{"formula": "HfSe3 on HfS2", "xc": "HSE06 with r²SCAN's spin-orbit shift", "calculated lower sheet's gap [eV]": 2.01, "calculated upper sheet's gap [eV]": 1.05}
{"formula": "YMg₆Zn₆", "sg": "Immm, No. 71", "xc": "r2SCAN meta-GGA", "elastic constant (C11) [GPa]": 119, "elastic constant (C12) [GPa]": 38.9, "elastic constant (C13) [GPa]": 27.8, "elastic constant (C22) [GPa]": 131, "elastic constant (C23) [GPa]": 16.7, "elastic constant (C33) [GPa]": 140}
{"formula": "ThRu₄As₁₂", "sg": "Im-3, No. 204", "xc": "r2SCAN meta-GGA", "band centre from the valence band top (filled shells, As 4s) [eV]": -11.41, "electrons per atom (filled shells, As 4p)": 3.3, "band centre from the valence band top (filled shells, As 4p) [eV]": -3.88}
{"formula": "MgGa₂", "sg": "I4/mmm, No. 139", "xc": "PET-OMat-S (machine-learned potential)", "formation energy [eV/atom]": -0.07, "observed": "MgGa2 (phase not stated): formation enthalpy -27.72 kJ/mol, or -0.09575 eV/atom (derived from measured fusion and liquid mixing enthalpies, fusion and mixing calorimetry)"}
{"formula": "Cs2AgBiBr6", "sg": "Fm-3m", "case": "(331) surface", "xc": "r²SCAN+rVV10", "surface energy [J/m2]": 0.28}
{"formula": "Rh₂Au₃Zn₃", "sg": "Pmma, No. 51", "xc": "r2SCAN meta-GGA", "formation energy [eV/atom]": -0.28}
{"formula": "HfAu2Zn", "sg": "P4/mmm", "xc": "r2SCAN meta-GGA", "nearest neighbours (Au–Zn) [Å]": 2.74, "nearest neighbours (Hf–Au) [Å]": 2.93}
{"formula": "Zr₂Ti₅Co₂Pd", "sg": "P4/mbm, No. 127", "xc": "r2SCAN meta-GGA", "permittivity at 633 nm (ε1)": 0.42, "permittivity at 633 nm (ε2)": 25}
{"formula": "β-erbium disilicate", "xc": "r2SCAN meta-GGA", "field gradient Vzz (Si) [×10²¹ V/m²]": 2.10, "field gradient's asymmetry (Si)": 0.36}
{"formula": "ThPb₃", "sg": "Pm-3m, No. 221", "xc": "r2SCAN meta-GGA", "states at the Fermi level per eV per atom of its element (Th 6d)": 0.58, "states at the Fermi level per eV per atom of its element (Th 5f)": 0.74, "states at the Fermi level per eV per atom of its element (Pb 6s)": 0.059, "states at the Fermi level per eV per atom of its element (Pb 6p)": 0.48}
{"formula": "ordered CsZn₁.₅Cd₂.₅PAs₂", "sg": "Fmm2, No. 42", "xc": "HSE06 hybrid DFT", "calculated band gap [eV]": 0.88}
{"formula": "Ba₂CoIrGa₆", "sg": "R-3m, No. 166", "xc": "r2SCAN meta-GGA", "interband ε2 (0.5 eV)": 32, "interband ε2 (0.75 eV)": 28, "interband ε2 (1 eV)": 24, "interband ε2 (1.25 eV)": 25, "interband ε2 (1.5 eV)": 23, "interband ε2 (2 eV)": 17}
{"formula": "ScZnGa4", "sg": "Immm", "xc": "r2SCAN meta-GGA", "states at the Fermi level [per eV per atom]": 0.28}
{"formula": "Pd₆CuGa₂", "sg": "P4₂/mnm, No. 136", "xc": "r2SCAN meta-GGA", "permittivity at 633 nm (ε1)": -8.0, "permittivity at 633 nm (ε2)": 18}
{"formula": "MnFeRuSi", "sg": "F-43m, No. 216", "xc": "r2SCAN meta-GGA", "colour CIELAB (L*)": 77, "colour CIELAB (a*)": 1, "colour CIELAB (b*)": -1, "colour CIELAB (C*)": 1}
{"formula": "Sc2InAl", "sg": "P4/mmm", "xc": "r2SCAN meta-GGA", "mean spins with what they induce (Sc) [μB]": 0.42}
{"formula": "Ag2Al2SeS3", "sg": "C2", "case": "(110) surface, ending in Ag over S and Ag, from the bulk band edges", "xc": "HSE06 hybrid DFT", "surface ionization energy [eV]": 6.39}
{"formula": "PtSbSe", "sg": "P3m1, No. 156", "xc": "r2SCAN meta-GGA", "interband ε2 (3 eV)": 15, "interband ε2 (5 eV)": 6.2}
{"formula": "Ca₂BN₂F", "sg": "Pnma, No. 62", "case": "(2 1 0) surface plane, outermost layer N, subsurface F, from the bulk band edges", "xc": "HSE06 hybrid DFT", "surface electron affinity [eV]": 0.83}
{"formula": "ordered Hf₁.₅Ti₀.₅Rh", "sg": "P4mm, No. 99", "case": "-0.75% (001) biaxial strain", "xc": "r2SCAN meta-GGA", "remark": "without LO-TO splitting", "highest zone-center phonon frequency [cm-1]": 268}
{"formula": "Hg2P2O7·2H2O", "sg": "P-1", "case": "O vacancy, site 2i at 0.12 0.17 0.56", "xc": "HSE06 hybrid DFT", "remark": "further charges may be stable", "transition level above valence band (+2/0) [eV]": 2.69, "transition level below conduction band (+2/0) [eV]": 1.08}
{"formula": "1T-hafnium ditelluride", "sg": "P-3m1, No. 164", "xc": "r2SCAN meta-GGA", "density [g/cm³]": 7.38, "energy above competing phases [meV/atom]": -144, "cohesive energy [eV/atom]": 4.63, "states at Fermi level [per eV per atom]": 0.08}
{"formula": "M'-type europium orthotantalate", "xc": "r2SCAN meta-GGA", "mean Bader charge (Eu) [e]": 2.17, "mean Bader charge (Ta) [e]": 2.97, "mean Bader charge (O) [e]": -1.28}
{"formula": "PuMg₂Bi₂", "sg": "P-3m1, No. 164", "xc": "r²SCAN+rVV10", "sizes of spin moments (with spin-orbit coupling, Pu) [μB]": 5.31, "net spin moment (with spin-orbit coupling) [μB per formula unit]": 5.87}
{"formula": "Ta₃Nb₂Ru", "sg": "C2/m, No. 12", "xc": "r2SCAN meta-GGA", "mean energy of a set of vacancies [eV]": 2.96}
{"formula": "In₄Ga₂P₃As₃", "sg": "Pmm2, No. 25", "xc": "DFT (PBEsol)", "remark": "without LO-TO splitting", "highest zone-center phonon frequency [cm-1]": 333}
{"formula": "Ta₄NiGa", "sg": "P4/mcc, No. 124", "xc": "Ziman's formula (on r²SCAN's electron-phonon coupling, with PBEsol's spin-orbit correction)", "rise of the phonon-limited resistivity with temperature at 300 K in r2SCAN, with any correction for spin-orbit coupling [% per K]": 0.357}
{"formula": "NiAs-type aluminum arsenide", "sg": "P6₃/mmc, No. 194", "case": "(0001) plane strained biaxially by +2.4%, remaining dimensions unchanged", "xc": "r2SCAN meta-GGA", "remark": "without LO-TO splitting", "highest zone-center phonon frequency [cm-1]": 402, "observed": "unstrained AlAs (zinc blende, F-43m): highest zone-centre phonon 363 cm⁻¹ (Raman)"}
{"formula": "Zn₃TeSe₂", "sg": "Cc, No. 9", "case": "Li dopant on a Zn site (Li_Zn), 4a site at x = 0.02, y = 0.24, z = 0.5, growth conditions giving the lowest defect formation energy", "xc": "r²SCAN+rVV10 with HSE06 band edges", "formation energy with Fermi level at valence band top (charge 0) [eV]": 1.11, "formation energy with Fermi level at valence band top (charge -1) [eV]": 1.17}
{"formula": "tin", "sg": "Fmmm, No. 69", "xc": "SevenNet-0 (machine-learned potential)", "volume [Å³/atom]": 27.9, "observed": "Sn (I41/amd): volume 27.05 Å³/atom (diffraction)"}
{"formula": "pyrochlore samarium stannate", "xc": "r2SCAN meta-GGA", "shear modulus [GPa]": 98.7, "Young's modulus [GPa]": 251, "Poisson ratio": 0.27, "density [g/cm³]": 7.41, "hydrostatic bulk modulus [GPa]": 185, "universal anisotropy index": 0.00, "observed": "bulk modulus 193.8 GPa (powder, ultrasonic resonance)"}
{"formula": "Ca₃SeC₃", "sg": "P-6m2, No. 187", "xc": "WC", "lowest optical phonon at the zone centre (negative if imaginary) [cm⁻¹]": 76.59}